First-principles data

| Crystal | Symmetry | measured | Functional | Remark | Formation energy [eV/atom] |
|---|---|---|---|---|---|
| HfMoN | P4/nmm | - | r²SCAN | - | -1.28 |
| MgAu4Sb2 | P4_2/mnm, no. 136 | - | PBEsol | - | -0.07 |
| ZnGe | C2/m, no. 12 | - | LDA | - | 0.23 |
| Ba(ClO3)2·H2O | C2/c, no. 15 | formation enthalpy = -1066.5 kJ/mol for Ba(ClO3)2(H2O) (298 K) | r²SCAN | - | -0.92 |
| PtTe5 | P2/m | - | r2SCAN+rVV10 | - | -0.17 |
| Y2FeAu | P4/mmm, no. 123 | - | PET-OMat-S (machine-learned potential) | - | -0.36 |
| Zr3Ga5 | Cmcm, no. 63 | - | HSE06 | doubtful: it includes the strain energy of another functional's geometry | -0.69 |
| HT-LiCoO2 | - | formation enthalpy = -679.6 kJ/mol (powder, 300 K) | BLYP | - | -1.62 |
| TlHgICl2 | P2_1/m, no. 11 | - | r2SCAN+rVV10 | - | -0.81 |
| VHf2Se6 | P-31m, no. 162 | - | r2SCAN+rVV10 | - | -1.27 |
| Sr7CaMn3Ti5O24 | Cm, no. 8 | - | r2SCAN+U | - | -3.10 |
| CuGa2Se3Br | Cm, no. 8 | - | r2SCAN+rVV10 | - | -0.65 |